Compound  Symmetry  Case  experiment  Functional  Result
Ta2MoCr  P4/mmm  -  -  DFT-r2SCAN  distance to the convex hull 85 meV/atom; cohesive energy of the solid 6.29 eV per atom; DOS at the Fermi level 0.87 per eV per atom; band-structure Sommerfeld coefficient γ_band 8.20 mJ/(mol K²); ρ 13.41 g/cm3; formation energy with SOC -0.044 eV per atom
OsB2  P63/mmc  -  OsB2 (Pmmn): Sommerfeld coefficient 1.95 mJ/(mol K²) (below 10 K, by heat capacity, on a single crystal)  PBEsol with spin–orbit coupling  Δ_SC 0.31 meV; relative spread of the superconducting gap 91 %; London penetration depth λ_L 70 nm; superconducting coherence length 170 nm; electronic heat capacity coefficient renormalised by electron-phonon coupling 3.0 mJ/(K² mol of formula units); total density of states at E_F (spin up + spin down) 0.28 per eV per atom
MgNi4P2  R-3m  (11-20) surface, 3.8 Å film  -  PBEsol+DMFT  electronic specific-heat coefficient γ 15.876 mJ/(mol K²)
NbGe2O6  P-31m  -  -  PBEsol+DMFT  electronic specific-heat coefficient γ 21.636 mJ/(mol K²)
Ba3Pd2In3  Cmcm  -  -  DFT-r2SCAN  distance to the convex hull 34 meV/atom; cohesive energy of the solid 3.31 eV per atom; DOS at the Fermi level 0.68 per eV per atom; band-structure Sommerfeld coefficient γ_band 12.80 mJ/(mol K²); ρ 6.42 g/cm3
V3Se4  P63/m  -  -  DFT-r2SCAN  distance to the convex hull 51 meV/atom; cohesive energy of the solid 4.44 eV per atom; DOS at the Fermi level 0.23 per eV per atom; band-structure Sommerfeld coefficient γ_band 3.78 mJ/(mol K²); ρ 5.19 g/cm3
rock-salt YbSe  Fm-3m  -  formation enthalpy -443.9 kJ/mol (298 K, mean of second and third law, EuSe thermal functions used, Knudsen weight loss)  r²SCAN+rVV10  distance to the convex hull 0.0 meV/atom; cohesive energy of the solid 4.77 eV per atom; DOS at the Fermi level 0.47 per eV per atom; band-structure Sommerfeld coefficient γ_band 2.24 mJ/(mol K²); ρ 8.65 g/cm3; formation energy with SOC -2.273 eV per atom
Co5Si3  Cmmm  -  -  PBEsol+DMFT  electronic specific-heat coefficient γ 21.080 mJ/(mol K²)
CsGdZnTe3  Cmcm  -  -  r²SCAN+rVV10  vibrational contribution to the entropy at 50 K 60.0 J/(mol K); vibrational contribution to the entropy at 100 K 135.0 J/(mol K); vibrational contribution to the entropy at 200 K 229.2 J/(mol K); vibrational contribution to the entropy at 298 K 286.8 J/(mol K); vibrational contribution to the entropy at 600 K 390.6 J/(mol K); vibrational contribution to the entropy at 1000 K 466.8 J/(mol K)
HfFe2Al  Pm-3m  -  -  PBEsol+DMFT  electronic specific-heat coefficient γ 17.488 mJ/(mol K²)
Dy5Ni2Sb  I4/mcm  -  -  DFT-r2SCAN  vibrational contribution to the entropy at 50 K 68.8 J/(mol K); vibrational contribution to the entropy at 100 K 167.2 J/(mol K); vibrational contribution to the entropy at 200 K 292.8 J/(mol K); vibrational contribution to the entropy at 298 K 370.4 J/(mol K); vibrational contribution to the entropy at 600 K 508.0 J/(mol K); vibrational contribution to the entropy at 1000 K 609.6 J/(mol K)
VNiPt  Imm2  -  -  DFT-r2SCAN  distance to the convex hull 27 meV/atom; cohesive energy of the solid 5.45 eV per atom; DOS at the Fermi level 0.77 per eV per atom; band-structure Sommerfeld coefficient γ_band 5.46 mJ/(mol K²); ρ 13.15 g/cm3; formation energy with SOC -0.450 eV per atom